Values from experiment

[measured] ReH4NO4 (I41/a, 40 atoms per cell, 60 K, diffraction): conventional cell volume = 446.8 Å³
[measured] Rb2MnS2 (Ibam, Z = 4, diffraction): conventional cell volume = 588.9 Å³
[measured] HgSe (F-43m, Z = 4, powder X-ray diffraction): conventional cell volume = 225.2 Å³
[measured] Sr2NiO2Cu2S2 (tetragonal Sr2Mn3Sb2O2 type, I4/mmm, 18 atoms per cell, neutron powder diffraction): conventional cell volume = 278.6 Å³
[measured] KPuP2S7 (P21/c, 44 atoms per cell, diffraction): conventional cell volume = 1065 Å³
[measured] Cs3Sb (Fm-3m, 16 atoms per cell): conventional cell volume = 766.1 Å³
[measured] Ca3MnCoO6 (R-3c, hexagonal axes, 66 atoms per cell, powder, X-ray diffraction): conventional cell volume = 763.9 Å³
[measured] CoH5C3ClO5 (Pbca, Z = 8, 296 K, diffraction): conventional cell volume = 1288 Å³
[measured] C10H14Cl6N4Sn (P-1, 35 atoms per cell, 293 K, diffraction): conventional cell volume = 455 Å³
[measured] Co2NiS4 (Fd-3m, 56 atoms per cell, powder): conventional cell volume = 828.5 Å³
[measured] TaTe2Cl6 (P-1, 18 atoms per cell, diffraction): conventional cell volume = 517.4 Å³
[measured] Ba2Hg (I4/mmm, Z = 2, diffraction): conventional cell volume = 268 Å³
[measured] Ca4PtO6 (K4CdCl6 type, R-3c, hexagonal axes, Z = 6): conventional cell volume = 849.5 Å³
[measured] OsSi (P213, 8 atoms per cell): conventional cell volume = 105.8 Å³
[measured] LiH (Fm-3m, Z = 4, 298 K, X-ray diffraction): conventional cell volume = 68.07 Å³
[measured] Ce2SiTeO4 (Pbcm, 32 atoms per cell, 153 K, diffraction): conventional cell volume = 522.4 Å³
[measured] ZrV2O7 (cubic, Pa-3, Z = 4, ceramic, 298 K, 1x1x1 cubic subcell of 3x3x3 superstructure, powder XRD Rietveld refinement): conventional cell volume = 674.6 Å³
[measured] YbCoC2 (orthorhombic CeNiC2-type, Amm2, Z = 2, 300 K, Amm2 setting, X-ray powder diffraction): conventional cell volume = 92.73 Å³
[measured] LiSi2N3 (Cmc21, 24 atoms per cell, 293 K, powder XRD): conventional cell volume = 233.3 Å³
[measured] InPt5P (tetragonal 1-5-1 layered structure, P4/mmm, Z = 1, 300 K, synchrotron powder XRD): conventional cell volume = 108.6 Å³
[measured] N2 (β-N, P63/mmc, Z = 2): conventional cell volume = 93.98 Å³
[measured] KAlSiO4 (P31c kalsilite, P31c, Z = 2, single crystal, 298 K, single-crystal XRD): conventional cell volume = 201.7 Å³
[measured] KN3 (tetragonal, F5_2, I4/mcm, Z = 4): conventional cell volume = 261.8 Å³
[measured] CeHg (B2, Pm-3m, Z = 1): conventional cell volume = 55.22 Å³